{"formula": "Ca4Sb3", "sg": "I-43d", "xc": "PBEsol, quasi-harmonic to first order, at constant pressure, with the electrons' part, if any", "isobaric heat capacity C_p at 300 K (PBEsol) [J/(mol K)]": 176.4}
{"formula": "K2Te", "sg": "Fm-3m", "xc": "PET-OMAD-S (machine-learned potential)", "isotropically averaged linear thermal expansion coefficient (TEC) at 300 K [ppm/K]": 24.13, "Gruneisen gamma at 300 K": 1.050, "C_p at 300 K [J/(mol K)]": 75.33, "S(298.15 K) [J/(mol K)]": 145.65}
{"formula": "ZrGe", "sg": "Cmcm", "case": "element: Ge", "xc": "PBEsol, harmonic, at constant volume", "vibrational heat capacity at 298 K from PBEsol harmonic phonon calculations [J/(mol K)]": 46.6}
{"formula": "β-CoAl", "case": "at a pressure of 12 GPa", "xc": "DFT (PBEsol)", "isotropically averaged linear thermal expansion coefficient (TEC) at 300 K [ppm/K]": 6.919, "Gruneisen gamma at 300 K": 1.550, "C_p at 300 K [J/(mol K)]": 42.40, "S(298.15 K) [J/(mol K)]": 38.32, "lab value": "CoAl (cubic, Pm-3m) at ambient pressure: standard entropy 54.4 J/(mol K) (298 K)"}
{"formula": "cubic La7Lu", "sg": "Fm-3m", "xc": "a learned potential, quasi-harmonic to first order, at constant pressure, on a structure that the potential relaxed and DFT didn't", "constant-pressure heat capacity at 300 K from a machine-learning potential [J/(mol K)]": 198.4}
{"formula": "LiNi2CrO4", "sg": "Fmmm", "xc": "harmonic phonons (r2SCAN+U, with PBEsol+U's Born charges)", "phonon entropy at 298 K calculated with r²SCAN+U [J/(mol K)]": 129.6, "wavenumber of the softest cell-doubling mode from r²SCAN+U (negative when imaginary) [cm-1]": 119, "ω_upper/ω_lower of the lowest-lying phonon gap (r2SCAN+U, 1 if none)": 1, "r2SCAN+U maximum zone-center phonon frequency without the nonanalytic correction [cm-1]": 607, "wavenumber of the largest imaginary mode at the r²SCAN+U level (written as negative, 0 if absent) [cm-1]": 0, "lowest q = 0 optical phonon wavenumber at the r2SCAN+U level (negative for an unstable mode) [cm-1]": 189}
{"formula": "antifluorite Mg2Pb", "xc": "PET-OMAD-S (machine-learned potential)", "lowest zone-center optical phonon frequency (negative if imaginary) [cm-1]": 174.7, "isotropically averaged linear thermal expansion coefficient (TEC) at 300 K [ppm/K]": 25.37, "Gruneisen gamma at 300 K": 2.005, "C_p at 300 K [J/(mol K)]": 74.70, "S(298.15 K) [J/(mol K)]": 115.35, "lab value": "linear thermal expansion coefficient 21.5 10⁻⁶/K (298 K), heat capacity 72.43 J/(mol K) (300 K), standard entropy 28.5 cal/(mol K) (298 K)"}
{"formula": "α-Na2MoO4", "xc": "PBEsol, harmonic", "upper bound over lower bound of the lowest phononic bandgap from DFT-PBEsol (taken as 1 without a gap)": 1.07, "PBEsol zero-point energy [meV/atom]": 62.7, "phonon entropy at 298 K calculated with the PBEsol functional [J/(mol K)]": 159.6, "vibrational heat capacity at 298 K from PBEsol harmonic phonon calculations [J/(mol K)]": 137.2, "lab value": "standard entropy 159.7 J/(mol K) (298.15 K, evaluated compilation), heat capacity 141.71 J/(mol K) (298 K)"}
{"formula": "tetragonal ScAg4", "sg": "I4/m", "xc": "PET-OMAD-S (machine-learned potential)", "lowest zone-center optical phonon frequency (negative if imaginary) [cm-1]": 109.0, "isotropically averaged linear thermal expansion coefficient (TEC) at 300 K [ppm/K]": 14.26, "Gruneisen gamma at 300 K": 2.002, "C_p at 300 K [J/(mol K)]": 123.10, "S(298.15 K) [J/(mol K)]": 190.00}
{"formula": "cubic AlN", "sg": "Fm-3m", "xc": "DFT (LDA)", "isotropically averaged linear thermal expansion coefficient (TEC) at 300 K [ppm/K]": 6.452, "Gruneisen gamma at 300 K": 1.660, "C_p at 300 K [J/(mol K)]": 31.82, "S(298.15 K) [J/(mol K)]": 19.788, "lab value": "AlN (P63mc): linear thermal expansion coefficient 4.2 10⁻⁶/K (293 to 473 K), standard entropy 20.2 J/(mol K) (single crystal, 298 K); AlN (wurtzite, P63mc): heat capacity 30.6 J/(mol K) (300 K)"}
{"formula": "LiHg2Cd", "sg": "Cmcm", "xc": "PET-OMAD, quasi-harmonic to first order, at constant pressure (on a structure that the potential relaxed and DFT didn't)", "constant-pressure heat capacity at 300 K from a machine-learning potential [J/(mol K)]": 104.0}
{"formula": "BaCd2I6", "sg": "P2/c", "xc": "a learned potential, harmonic, on a structure that the potential relaxed and DFT didn't", "ω_upper/ω_lower of the lowest phonon gap (MLIP, 1 if none)": 1.2, "MLIP zero-point energy E_ZPE [meV/atom]": 14.5, "vibrational contribution to the entropy at T = 298 K (ML potential) [J/(mol K)]": 488.7}
{"formula": "NdPd2Ag5", "sg": "I4/mmm", "xc": "PBEsol, harmonic", "upper bound over lower bound of the lowest phononic bandgap from DFT-PBEsol (taken as 1 without a gap)": 1, "PBEsol zero-point energy [meV/atom]": 21.5, "phonon entropy at 298 K calculated with the PBEsol functional [J/(mol K)]": 329.6}
{"formula": "wurtzite LiI", "xc": "PET-OMAD-S (machine-learned potential)", "S(298.15 K) [J/(mol K)]": 85.16, "lab value": "LiI (cubic, Fm-3m): standard entropy 86.7 J/(mol K) (298 K)"}
{"formula": "zinc-blende ZnS", "xc": "DFT (LDA)", "isotropically averaged linear thermal expansion coefficient (TEC) at 300 K [ppm/K]": 5.695, "Gruneisen gamma at 300 K": 0.750, "C_p at 300 K [J/(mol K)]": 44.76, "S(298.15 K) [J/(mol K)]": 57.12, "lab value": "linear thermal expansion coefficient 7 10⁻⁶/K (zincblende), Grüneisen parameter -0.14 (zincblende, low-temperature limit, from thermal expansion), heat capacity 10.8 cal/(mol K) (sphalerite, 298 K), standard entropy 57.7 J/(mol K) (cubic, 298 K)"}
{"formula": "Pd3Ge", "sg": "I4/mcm", "xc": "r2SCAN, harmonic", "high-to-low edge ratio of the lowest-lying vibrational band gap at the r2SCAN level (1 if no gap opens)": 1.06, "r2SCAN ZPE [meV/atom]": 25.5, "S_vib(298 K, r2SCAN) [J/(mol K)]": 154.0}
{"formula": "tetragonal LiBaInSb2", "sg": "I-4m2", "case": "element: Ba", "xc": "PBEsol, harmonic, at constant volume", "vibrational heat capacity at 298 K from PBEsol harmonic phonon calculations [J/(mol K)]": 119.5}
{"formula": "hexagonal CsK2Cd3P3", "sg": "P-62m", "case": "element: K", "xc": "PBEsol, harmonic", "upper bound over lower bound of the lowest phononic bandgap from DFT-PBEsol (taken as 1 without a gap)": 1.86, "PBEsol zero-point energy [meV/atom]": 24.5, "phonon entropy at 298 K calculated with the PBEsol functional [J/(mol K)]": 381.6, "vibrational heat capacity at 298 K from PBEsol harmonic phonon calculations [J/(mol K)]": 214.2, "K-projected mean phonon frequency from PBEsol [cm-1]": 89, "one-dimensional root mean square displacement of potassium atoms at 298 K (PBEsol) [Å]": 0.171}
{"formula": "trigonal CaZn2P2", "sg": "P-3m1", "xc": "DFT (PBEsol)", "lowest zone-center optical phonon frequency (negative if imaginary) [cm-1]": 92.59, "isotropically averaged linear thermal expansion coefficient (TEC) at 300 K [ppm/K]": 12.81, "in-plane (⊥ c) coefficient of linear thermal expansion at 300 K [ppm/K]": 10.77, "α_c at 300 K [ppm/K]": 16.89, "Gruneisen gamma at 300 K": 1.394, "C_p at 300 K [J/(mol K)]": 116.25}
{"formula": "tetragonal V8O", "sg": "P42/mnm", "xc": "a learned potential, quasi-harmonic to first order, at constant pressure, on a structure that the potential relaxed and DFT didn't", "constant-pressure heat capacity at 300 K from a machine-learning potential [J/(mol K)]": 197.1}
{"formula": "wurtzite BeO", "sg": "P63mc", "case": "at a pressure of 6 GPa", "xc": "PET-OMAD-S (machine-learned potential)", "lowest zone-center optical phonon frequency (negative if imaginary) [cm-1]": 301.6, "isotropically averaged linear thermal expansion coefficient (TEC) at 300 K [ppm/K]": 4.113, "in-plane (⊥ c) coefficient of linear thermal expansion at 300 K [ppm/K]": 5.186, "α_c at 300 K [ppm/K]": 1.965, "Gruneisen gamma at 300 K": 0.921, "C_p at 300 K [J/(mol K)]": 25.56, "lab value": "BeO (P63mc) at ambient pressure: linear thermal expansion coefficient 6.8 10⁻⁶/K (298 to 573 K, ceramic of 2.80 g/cm3), linear thermal expansion coefficient 7.8 10⁻⁶/K (in the basal plane, 301 to 747 K), linear thermal expansion coefficient 6.3 10⁻⁶/K (along c, 301 to 525 K), Grüneisen parameter 1.27, heat capacity 25.57 J/(mol K) (298 K)"}
{"formula": "monoclinic NaNi2TeO6", "sg": "C2", "case": "element: Ni", "xc": "a learned potential, harmonic, at constant volume, on a structure that the potential relaxed and DFT didn't", "harmonic vibrational heat capacity at T = 298 K using a machine-learning force field (MLFF) [J/(mol K)]": 184}
{"formula": "CaCl2-type PtO2", "xc": "PET-MAD, harmonic (on a structure that the potential relaxed and DFT didn't)", "ω_upper/ω_lower of the lowest phonon gap (MLIP, 1 if none)": 1.48, "MLIP zero-point energy E_ZPE [meV/atom]": 77.5, "vibrational contribution to the entropy at T = 298 K (ML potential) [J/(mol K)]": 50.1, "harmonic vibrational heat capacity at T = 298 K using a machine-learning force field (MLFF) [J/(mol K)]": 52.8}
{"formula": "monoclinic Li9Zn2P2F7", "sg": "Pm", "xc": "r2SCAN, harmonic, at constant volume", "r2SCAN harmonic phonon heat capacity at 298 K [J/(mol K)]": 412}